First-principles data

formula  space group  theory  remark  result  experimental value
monoclinic W₁₈O₄₉  -  r2SCAN+U  -  crystal density 7.66 g/cm^3  density = 7.78 g/cm³ (monoclinic, X-ray density)
ZnAl₂SiN₄  P-42m  DFT-r2SCAN  -  crystal density 4.11 g/cm^3; formation energy with respect to competing phases 67 meV per atom; cohesive energy 5.30 eV per atom  -
SrCu₂GeO₄  I-42m  DFT-PBEsol  -  crystal density 5.892 g/cm^3; mean distance to the closest neighbouring atom 1.961 Å; cell parameter a 5.417 Å; c lattice constant 6.749 Å; average distance from the O site to its 3 nearest neighbors 1.976 Å  -
amorphous GePTeSe (atomic ratio Ge:P:Te:Se = 30:10:43:17)  -  r2SCAN+rVV10  a learned potential made the glass  volumetric mass density 4.98 g/cm^3  -
amorphous Ti₁₅.₄Nb₁₁.₆Si₄.₄O₆₈.₆  -  r2SCAN+rVV10  a learned potential made the glass  mass per unit volume 3.921 g/cm^3; elastic modulus (E) 92.575 GPa; average coordination number of the cations 5.302; average bond distance 1.909 Å; formation energy relative to the pure elements -3.056 eV per atom  -
NbV3C2  Imma  DFT-r2SCAN  -  crystal density 6.30 g/cm^3; formation energy with respect to competing phases 101 meV per atom; cohesive energy 6.42 eV per atom; electronic density of states at the Fermi level N(E_F) 0.65 per eV per atom  -
V₃Nb₂  R-3m  DFT-r2SCAN  -  crystal density 7.380 g/cm^3; mean distance to the closest neighbouring atom 2.670 Å; cell parameter a 4.390 Å; c lattice constant 13.70 Å; average distance from the Nb site to its 8 nearest neighbors 2.725 Å  -
amorphous AsSbTeSe (atomic ratio As:Sb:Te:Se = 9:55:17:19)  -  r2SCAN+rVV10  a learned potential made the glass  mass per unit volume 5.742 g/cm^3; elastic modulus (E) 23.125 GPa; CN_avg 2.813; average bond distance 2.794 Å; formation energy relative to the pure elements 0.007 eV per atom  -
SnPb₄S₂Se₃  Imm2  DFT-r2SCAN  -  crystal density 7.418 g/cm^3; mean distance to the closest neighbouring atom 2.988 Å; cell parameter a 4.282 Å; lattice constant b 6.081 Å; c lattice constant 21.47 Å; mean bond length at the Pb site for 6-fold coordination 3.047 Å  -
Zn₁₁SnTe₈Se₄  P1  DFT-r2SCAN  -  crystal density 5.50 g/cm^3; formation energy with respect to competing phases 58 meV per atom; cohesive energy 2.57 eV per atom  -
amorphous FeZrBP (atomic ratio Fe:Zr:B:P = 66:6:16:12)  -  DFT-r2SCAN  a learned potential made the glass  mass per unit volume 6.950 g/cm^3; formation energy relative to the pure elements -0.151 eV per atom  -
Ti₃₀W₇N₃₉  P-31m  DFT-r2SCAN  -  crystal density 7.36 g/cm^3; cohesive energy 6.65 eV per atom; electronic density of states at the Fermi level N(E_F) 0.40 per eV per atom  -
CmFeB  P4/nmm  DFT-r2SCAN  -  crystal density 10.77 g/cm^3; formation energy with respect to competing phases 69 meV per atom; cohesive energy 5.09 eV per atom; electronic density of states at the Fermi level N(E_F) 0.68 per eV per atom  -
GdMn₂Ge₂  I4/mmm  DFT-r2SCAN  -  crystal density 7.46 g/cm^3; formation energy with respect to competing phases -74 meV per atom; cohesive energy 4.22 eV per atom; electronic density of states at the Fermi level N(E_F) 0.51 per eV per atom  -
Si0.91La0.09OxNy glass (N/(N+O) = 0.06)  -  a learned potential  -  density (d) 2.619 g/cm^3; total atom concentration 67.072 atoms/nm³; average coordination number of the cations 4.200  -
Li₂AuIn  F-43m  DFT-r2SCAN  -  crystal density 7.953 g/cm^3; mean distance to the closest neighbouring atom 2.806 Å; cell parameter a 6.479 Å; average distance from the Au site to its 8 nearest neighbors 2.806 Å  a = 6.466 Å (diffraction)
AuSbS  P2₁3  DFT-r2SCAN  elastically unstable  crystal density 8.44 g/cm^3  -
amorphous GeTeSe (atomic ratio Ge:Te:Se = 23:66:11)  -  r2SCAN+rVV10  a learned potential made the glass  volumetric mass density 5.26 g/cm^3  -
TiRh₂Al₅  Cm  DFT-r2SCAN  -  crystal density 5.442 g/cm^3; mean distance to the closest neighbouring atom 2.551 Å; cell parameter a 18.35 Å; lattice constant b 2.949 Å; c lattice constant 4.388 Å; lattice parameter β (conventional cell) 92.67 degrees  -
Mo4N3  I4/mmm  DFT-r2SCAN  -  crystal density 9.185 g/cm^3; mean distance to the closest neighbouring atom 2.124 Å; cell parameter a 4.269 Å; c lattice constant 8.449 Å; first-shell ⟨d⟩ at the Mo site 2.149 Å  -
CuBe₂AlO₄  P-3m1  DFT-r2SCAN  -  crystal density 4.32 g/cm^3; formation energy with respect to competing phases 2 meV per atom; cohesive energy 5.94 eV per atom  -
ordered PbTe₀.₇₅Se₀.₂₅  P2/c  r2SCAN+rVV10  -  crystal density 8.16 g/cm^3; formation energy with respect to competing phases 11 meV per atom; cohesive energy 3.35 eV per atom  -
Ti₃MnCr₄  Im-3m  DFT-PBEsol  -  crystal density 6.726 g/cm^3; mean distance to the closest neighbouring atom 2.535 Å; cell parameter a 5.855 Å; mean bond length at the Cr site for 8-fold coordination 2.535 Å; mean bond length at the Mn site for 8-fold coordination 2.535 Å  -
Ba₇CuFe₆F₃₄  C2/m  r2SCAN+U  -  crystal density 4.58 g/cm^3  -
amorphous Hf67Si26Zr7 oxide  -  r2SCAN+rVV10  a learned potential made the glass  volumetric mass density 7.20 g/cm^3  -
AlInAsBi  Pmm2  DFT-r2SCAN  -  crystal density 5.880 g/cm^3; mean distance to the closest neighbouring atom 2.618 Å; cell parameter a 4.348 Å; lattice constant b 4.420 Å; c lattice constant 6.254 Å; average distance from the As site to its 4 nearest neighbors 2.608 Å  -
amorphous SbTe (atomic ratio Sb:Te = 28:72)  -  r2SCAN+rVV10  a learned potential made the glass  volumetric mass density 5.87 g/cm^3  -
KTe₂  I4/mcm  DFT-r2SCAN  -  crystal density 4.38 g/cm^3; cohesive energy 2.44 eV per atom; electronic density of states at the Fermi level N(E_F) 0.349 per eV per atom  -
Zr₄TiC₄  I4/m  DFT-r2SCAN  -  crystal density 6.076 g/cm^3; mean distance to the closest neighbouring atom 2.215 Å; cell parameter a 7.321 Å; c lattice constant 4.699 Å; average distance from the Ti site to its 4 nearest neighbors 2.234 Å  -
KNa2Sc2TiSe6  P-3m1  DFT-r2SCAN  -  crystal density 4.12 g/cm^3; cohesive energy 4.27 eV per atom  -
amorphous Ta₂₁.₇Nb₆.₉O₇₁.₄  -  r2SCAN+rVV10  a learned potential made the glass  volumetric mass density 6.64 g/cm^3  -
La2NiInO6  P-1  r2SCAN+U  -  crystal density 7.09 g/cm^3; formation energy with respect to competing phases 34 meV per atom  -